Simulation summary

Pd3AgNb6 [Amm2, #38] by DFT (PBEsol) -> formation energy from the elements -0.17 eV/atom
SrSb [P63/mmc] by r²SCAN+rVV10 -> imaginary part of the interband dielectric function at 3 eV 2.6, imaginary part of the interband dielectric function at 5 eV 9.5
Lu4Sr2Si9CN16 [Cm, #8] by r2SCAN meta-GGA -> D_calc 5.74 g/cm³, energy relative to the most stable decomposition products 50 meV/atom, energy of cohesion 6.04 eV/atom
Al3GaCu4Y2 [P-4m2, #115], Si(Ga) defect, 1 in 4 by DFT (PBEsol) -> ΔE_sub -0.29 eV
Tl2CdGeS4 [I-42m] by DFT-LDA -> C13 23.20 GPa, C33 103.3 GPa, C44 9.31 GPa, Poisson's ratio (Voigt–Reuss–Hill average) 0.344, longitudinal wave speed cL in a polycrystal 2.981 km s⁻¹, aggregate shear-wave velocity VS 1.452 km s⁻¹
ilmenite-type NiMnO3 [R-3] by r²SCAN+U -> m(Ni) -1.66 Bohr magnetons, m(Mn) 2.57 Bohr magnetons, m(O) -0.08 Bohr magnetons; vs measured: ordered moment = 1.8 μB (for Ni, neutron diffraction), ordered moment = 2.2 μB (for Mn, neutron diffraction)
Pb3C [Cmme, #67] by HISS -> near-Fermi-level density of states (DOS, window half-width ≈ 0.2 eV) 0.312 states/eV per atom
Y2CuAu4Al3 [P-4m2] by r2SCAN meta-GGA -> imaginary part of the interband dielectric function at 0.5 eV 95, imaginary part of the interband dielectric function at 0.75 eV 48, imaginary part of the interband dielectric function at 1 eV 32, imaginary part of the interband dielectric function at 1.25 eV 22, imaginary part of the interband dielectric function at 1.5 eV 23, imaginary part of the interband dielectric function at 2 eV 8.6
In2CdRbBr5 [I4/mcm, #140] by r²SCAN+rVV10 -> hull distance 31 meV/atom, energy of cohesion 2.76 eV/atom, D_calc 4.81 g/cm³
AgCuGa2O4 [P-6m2] by r²SCAN with spin–orbit coupling (remark: The undoped crystal's own electrons and holes change the coefficient by 10 μV/K or more up to 10¹⁹ per cm³ at 600 K and up to 10²⁰ at 900 K, and the second set's often at heavier doping and lower temperature too. Those values, of which some even have their sign reversed, hang on the gap, and on giving electrons and holes the same relaxation time. r2SCAN usually makes a gap too narrow. HSE06 gives these bands a gap of 1.64 eV) -> undoped electrical conductivity over relaxation time along the a axis at 600 K 0.039 ×10¹⁸ per Ω m s, undoped electrical conductivity over relaxation time along the a axis at 900 K 0.42 ×10¹⁸ per Ω m s, σcc/τ at zero doping and T = 600 K 0.046 ×10¹⁸ per Ω m s, σcc/τ at zero doping and T = 900 K 0.48 ×10¹⁸ per Ω m s
CrNa2F4 [P2_1/c, #14] by r²SCAN+U and HSE06 -> total (electronic + ionic) dielectric constant 6.0
WMnO4 [P2_1/c, #14] by r²SCAN+U -> shear elastic modulus 83.2 GPa, Young modulus 213 GPa, Poisson's ratio (μ) 0.28, D_calc 7.19 g/cm³, bulk modulus 156 GPa, AU 1.7; vs measured: WMnO4 (P2/c): bulk modulus = 131 GPa (single crystal, high-pressure single-crystal diffraction of Macavei and Schulz); WMnO4 (monoclinic, P2/c): density = 7.2 g/cm³ (298 K)
crystalline Ta3Ir on an a-ZrO2 substrate, with 7 interfacial O atoms per nm² by r2SCAN meta-GGA (remark: a learned potential made the glass) -> work function of the separated electrode 4.924 eV, unrelaxed Wad 2.594 J m-2
Sc4CuZnGa2 [R-3m] by PET-OMat-S (machine-learned potential) -> atomic volume 18.5 Å³/atom
ZnSr2PN [P2_1/m, #11] by r2SCAN meta-GGA -> electron band mass 0.84 m_0
PdAg2P2O7 [C2/c, #15] by r²SCAN with spin–orbit coupling (remark: The undoped crystal's own electrons and holes change the coefficient by 10 μV/K or more up to 10¹⁸ per cm³ at 900 K, and the second set's often at heavier doping and lower temperature too. Those values hang on the gap, and on giving electrons and holes the same relaxation time. r2SCAN usually makes a gap too narrow. HSE06 gives these bands a gap of 3.13 eV) -> ni at 900 K 5.5e+16 cm⁻³
HgMg3Se4 [P-43m, #215], Hg(Mg) defect by HSE06 hybrid DFT -> transition level ε(2+/0) measured from the VBM 0.24 eV, transition level ε(2+/0) measured down from the CBM 2.09 eV
Sn2Cd2Ag4SOTe6 [Cm, #8] by MACE-MPA-0 (machine-learned potential) -> lowest optical-branch frequency at the BZ center (negative for an imaginary mode) 28.41 1/cm
Cd2LiRb3F9 [P-3m1, #164] by HSE06 hybrid DFT -> highest F on-site moment magnitude within atom-centered spheres 0.11 Bohr magnetons, highest Cd on-site moment magnitude within atom-centered spheres 0.11 Bohr magnetons
Mg2PbSnSe4 [P2/m] by DFT (PBEsol) (remark: without LO-TO splitting) -> highest phonon wavenumber at q = 0 (without LO–TO splitting) 224 1/cm
GaFe6Sc12 [Im-3, #204] by r2SCAN meta-GGA -> formation energy from the elements -0.05 eV/atom
Hf2Co12Si7 [P-6] by r2SCAN meta-GGA -> total spin moment M_spin with spin–orbit coupling (SOC) 5.37 μB per formula unit
β-TeO2 [Pbca, #61], F(O) defect, site 8c at 0.21 0.08 0.67 by DD-RSH-CAM -> transition level ε(+/-) measured from the VBM 3.21 eV, transition level ε(+/-) measured down from the CBM 0.83 eV
GaN(000-1)–NiSb2 interface by r2SCAN meta-GGA -> specific interface energy γi 1.57 J m-2